Calculated properties

Formula & Space group & Case & Functional & Remark & Result & experiment \\
\hline
Ti2Ru3Al & P4/mmm & +3.6% biaxial strain in the (001) plane, other dimensions held & r2SCAN meta-GGA & doubtful & average DOS within approximately ±0.2 eV of the Fermi level 0.479 states/eV per atom & - \\
orthorhombic Ba$_{2}$BiInSe$_{5}$ & Cmc2$_{1}$ & (100) face, Ba$_{2}$BiInSe$_{5}$ termination above Ba$_{2}$BiInSe$_{5}$ & r2SCAN+rVV10 & - & surface energy σ 0.74 J m-2 & - \\
orthorhombic HfIr$_{6}$Zn$_{5}$ & Cmmm & - & r2SCAN meta-GGA & - & 5d-projected electron count per Hf site in the occupied bands 3.1; centroid of the occupied Hf 5d PDOS (E$_{F}$ = 0) -3.45 eV; 5d-projected electron count per Ir site in the occupied bands 8.3; centroid of the occupied Ir 5d PDOS (E$_{F}$ = 0) -2.50 eV; 3d-projected electron count per Zn site in the occupied bands 9.9; centroid of the occupied Zn 3d PDOS (E$_{F}$ = 0) -6.91 eV & - \\
trigonal Al$_{2}$O$_{6}$W & P$\bar{3}$1m & holes & HSE06 + spin-orbit coupling & - & largest ratio of power factor to scattering time at 300 K 12 ×10¹⁰ W/(m K² s); largest ratio of power factor to scattering time at 600 K 39 ×10¹⁰ W/(m K² s); largest ratio of power factor to scattering time at 900 K 66 ×10¹⁰ W/(m K² s) & - \\
orthorhombic Al$_{2}$B$_{2}$GaSb$_{5}$ & Imm2 & - & PET-OMAD-S (machine-learned potential) & - & lowest optical phonon frequency at Γ (imaginary shown as negative) 46.07 cm^-1; average lattice thermal conductivity at 300 K 16.19 W/(m·K); average κ$_{L}$ at 300 K (isotopically pure) 16.84 W/(m·K) & - \\
monoclinic BaCaFe$_{4}$O$_{7}$ & Cc & - & r2SCAN+U & - & d$_{NN}$(Fe–O) 1.86 Å; d$_{NN}$(Ba–O) 2.70 Å & - \\
Ba2FeSbSe5 & Pnma & - & r2SCAN+rVV10 & - & ratio of bulk to shear moduli (K/G) 1.78; longitudinal speed of sound 3.19 km/s; transverse elastic wave velocity v$_{t}$ 1.81 km/s; average sound velocity 2.01 km/s; T$_{Debye}$ 194 K; κ$_{L}$,min 0.40 W/(m·K) & - \\
tetragonal BaF$_{12}$V$_{4}$ & I4/mmm & - & r2SCAN+U & - & Ba 5d contribution to N(E$_{F}$) in states per eV per Ba atom 0.010; V 3d contribution to N(E$_{F}$) in states per eV per V atom 0.93; F 2p contribution to N(E$_{F}$) in states per eV per F atom 0.030 & - \\
Sr3La2Co4FeO15 & P1 & - & r2SCAN+U & - & volume dependence of the magnetic moment, ∂ln m/∂ln V 0.49; hydrostatic bulk modulus 157 GPa & - \\
tetragonal Ag$_{2}$Br$_{7}$K$_{3}$ & I4/mmm & - & r2SCAN+rVV10 & - & avg. Bader charge (K) 0.88 e; avg. Bader charge (Ag) 0.64 e; avg. Bader charge (Br) -0.56 e & - \\
Zn2In2S5 & R3m & - & r2SCAN+rVV10 & - & ∂E$_{g}$/∂p 95.4 meV/GPa; computed hydrostatic deformation potential of the gap (dE_g/dlnV) -5.97 eV; computed slope of the minimum direct gap vs. ln(V/V$_{0}$) -5.97 eV; hydrostatic bulk modulus 62.6 GPa & - \\
tetragonal IrTa & P4/mmm & ε = +1.5% along [100], all other strain components zero & HSE06 hybrid DFT & - & lowest optical phonon frequency at Γ (imaginary shown as negative) 119.6 cm^-1 & - \\
SrSe & R3m & - & HSE06 hybrid DFT & - & computed minimum vertical gap between the valence and conduction bands 3.53 eV; computed band-gap energy (incl. SOC) 3.12 eV & SrSe (Fm-3m): smallest direct gap = 4.47 eV (single crystal, optical spectra); SrSe (phase not stated): band gap = 3.81 eV (2 K, indirect, X-Γ) \\
tetragonal LaO$_{2}$TeY & I4mm & - & r2SCAN meta-GGA & - & lattice parameter a 4.024 Å; cell parameter along the c axis 12.85 Å; density ρ 6.184 g/cm^3; mean nearest-neighbour distance 2.531 Å; average nearest-neighbor distance around Te (CN = 22) 3.786 Å & - \\
orthorhombic AlLiS$_{2}$ & Pna2$_{1}$ & - & HSE06 hybrid DFT & - & net magnetization 0.00 μ_B/atom & - \\
Zr3N4 & Pnma & - & r2SCAN meta-GGA & - & mean atomic volume 12.4 Å^3/atom & Zr3N4 (I-43d): volume = 10.94 Å³/atom (diffraction) \\
orthorhombic NiRbS$_{3}$Th & Cmcm & - & r2SCAN+rVV10 & - & mean atomic volume 25.4 Å^3/atom & - \\
monoclinic InNa$_{2}$ScSe$_{4}$ & P2/m & - & r2SCAN + spin-orbit coupling & - & magnitude of the valence-band spin splitting 0.00 meV; spin-splitting coefficient α$_{VB}$ 0.00 eV Å; conduction-band spin splitting 0.00 meV; conduction-band spin-splitting coefficient α 0.00 eV Å & - \\
triclinic Cr$_{3}$O$_{12}$Y$_{2}$ & P$\bar{1}$ & - & r2SCAN meta-GGA & - & n-type DOS effective mass 3.8 m_0; effective conduction band density of states (300 K) 1.9e+20 cm^-3; energy separation to the next conduction band 0.05 eV; m$_{h}$ 7.7 m_0; m$_{h}$* (DOS) 9.5 m_0; valence band effective density of states N$_{v}$ at 300 K 7.4e+20 cm^-3 & - \\
orthorhombic AlNO$_{2}$Zn$_{2}$ & Cmc2$_{1}$ & carbon at the nitrogen position (C$_{N}$), μ$_{i}$ fixed by the host's decomposition phases & r2SCAN with HSE06 band edges & further charges may be stable & defect formation enthalpy with the Fermi energy at midgap 4.85 eV & - \\
monoclinic LiGa(BO$_{3}$)(OH)·H$_{2}$O & Cc & - & r2SCAN+rVV10 shifted to the HSE06 gap & - & long-wavelength limit of the optical refractive index n$_{∞}$ 1.50; high-frequency dielectric constant 2.26; optical constant n at 589 nm 1.51; optical birefringence (λ → ∞) 0.064; optical anisotropy Δn (589 nm) 0.065; Abbe value 69 & - \\
monoclinic HfO2 & P21/c & La on Hf's site next to Ta on Hf's site & HSE06 hybrid DFT & the host may rearrange around La_Hf–Ta_Hf(+2) & ε(2+/1+) − E$_{v}$ 0.22 eV; E$_{c}$ − ε(2+/1+) 5.46 eV & - \\
monoclinic CrF$_{6}$Li$_{2}$ & P2$_{1}$/c & - & r2SCAN+U & - & Curie point temperature 6.0 K; mean-field transition temperature T$_{MF}$ 8.1 K; Weiss temperature θ$_{W}$ 8.1 K; spin-wave bandwidth 3.6 meV; spin-wave stiffness 7.7 meV Å²; exchange stiffness parameter 0.07 pJ/m & - \\
tetragonal CLa$_{2}$Sb$_{2}$Y$_{2}$ & I4/mmm & - & r2SCAN+rVV10 & - & imaginary part of the dielectric constant due to interband transitions at 0.5 eV 39; imaginary part of the dielectric constant due to interband transitions at 0.75 eV 17; imaginary part of the dielectric constant due to interband transitions at 1 eV 10; imaginary part of the dielectric constant due to interband transitions at 1.25 eV 7.8; imaginary part of the dielectric constant due to interband transitions at 1.5 eV 7.0; imaginary part of the dielectric constant due to interband transitions at 2 eV 7.3 & - \\
monoclinic Cu$_{2}$In$_{2}$SSe$_{3}$ & C2 & - & r2SCAN + spin-orbit coupling & The undoped crystal's own electrons and holes change the coefficient by 10 μV/K or more up to 10¹⁸ per cm³ at 300 K, up to 10¹⁹ at 600 K and up to 10²⁰ at 900 K, and the second set's often at heavier doping and lower temperature too. Those values, of which some even have their sign reversed, hang on the gap, and on giving electrons and holes the same relaxation time. r2SCAN usually makes a gap too narrow. HSE06 gives these bands a gap of 0.85 eV & intrinsic electrical conductivity in the most conductive direction divided by the relaxation time at 300 K 0.11 ×10¹⁸ per Ω m s; intrinsic electrical conductivity in the most conductive direction divided by the relaxation time at 600 K 0.86 ×10¹⁸ per Ω m s; intrinsic electrical conductivity in the most conductive direction divided by the relaxation time at 900 K 2.2 ×10¹⁸ per Ω m s; second-largest eigenvalue of the σ/τ tensor at zero doping and 300 K 0.11 ×10¹⁸ per Ω m s; second-largest eigenvalue of the σ/τ tensor at zero doping and 600 K 0.83 ×10¹⁸ per Ω m s; second-largest eigenvalue of the σ/τ tensor at zero doping and 900 K 2.1 ×10¹⁸ per Ω m s & - \\
cubic Cu$_{3}$N & Pm$\bar{3}$m & (210) face, Cu$_{2}$N termination above Cu, from the bulk band edges & HSE06 hybrid DFT & - & E$_{vac}$ − E$_{CBM}$ 4.16 eV & - \\
Rb2CuBr3Cl & Immm & - & r2SCAN+rVV10 & - & μ$_{0M}$ 0.049 T; P(E$_{F}$) -49 % & - \\
Ag2B2SeS3 & C2 & holes & HSE06 + spin-orbit coupling & - & Seebeck coefficient at 300 K and a carrier concentration of 1e+18 cm⁻³ 493 μV/K; Seebeck coefficient at 300 K and a carrier concentration of 1e+19 cm⁻³ 301 μV/K; Seebeck coefficient at 300 K and a carrier concentration of 1e+20 cm⁻³ 156 μV/K; Seebeck coefficient at 300 K and a carrier concentration of 1e+21 cm⁻³ 94 μV/K & - \\
AgInS2 & Pna21 & - & r2SCAN meta-GGA & - & avg. Bader charge (Ag) 0.44 e; avg. Bader charge (In) 1.35 e; avg. Bader charge (S) -0.89 e & - \\
TaNb2 & Cmmm & - & r2SCAN meta-GGA & - & electronic density of states at the Fermi level N(E$_{F}$) 1.34 per eV per atom & - \\
NaSm$_{3}$SiS$_{7}$ & P6$_{3}$ & - & r2SCAN meta-GGA & - & hole effective mass m$_{h}$* in the (001) plane 2.2 m_0; hole effective mass along the c axis 1.9 m_0 & - \\
orthorhombic Fe$_{3}$O$_{5}$Sr$_{2}$ & Cmmm & FM spin arrangement & DFT (PBEsol) & - & mean atomic volume 12.9 Å^3/atom & - \\